Computed values

the sodium cobalt sulfide Na6CoS4 (P6_3mc, #186) was studied in r2SCAN, where its compression modulus equals 35 GPa.
Within PET-OMAD-S (machine-learned potential), InAgC4P2N2 (Cmm2, #35) is found to have a compression modulus of 26 GPa.
Al6GaN3As4 (R3m, #160) was studied in PET-MAD-S 1.6 (machine-learned potential), where its compression modulus equals 97 GPa.
Within PET-OMat-S (machine-learned potential), CaYZn2Ga4 intermetallic (Amm2, #38) is found to have a compression modulus of 60 GPa.
the zirconium nitride ZrN (P-62m, #189) (using the ZrO cell parameters) was studied in MACE-MPA-0 (machine-learned potential), where its compression modulus equals 214 GPa. In experiments on unstrained ZrN (Fm-3m), the bulk modulus is 248 GPa.
Cu2TeI6 (R-3) was studied in LDA, where its compression modulus equals 19 GPa.
the copper tin bromide Cu2SnBr6 (R-3, #148) was studied in r2SCAN+rVV10, where its compression modulus equals 21 GPa.
CrRu3Si3 (Pnma) was studied in r2SCAN, where its compression modulus equals 237 GPa.
GaBa3S4Br (Pnma, #62) was studied in r2SCAN+rVV10, where its compression modulus equals 45 GPa.
fluorite-type MgF2 was studied in r2SCAN, where its compression modulus equals 123 GPa. When MgF2 (TiO2 type, P42/mnm) is measured, the bulk modulus is 101 GPa.
Within r2SCAN, Pd2Cu5Al intermetallic (Pbam, #55) is found to have a compression modulus of 167 GPa.
Within r2SCAN, YTiRuO6 (P21/c) is found to have a compression modulus of 192 GPa.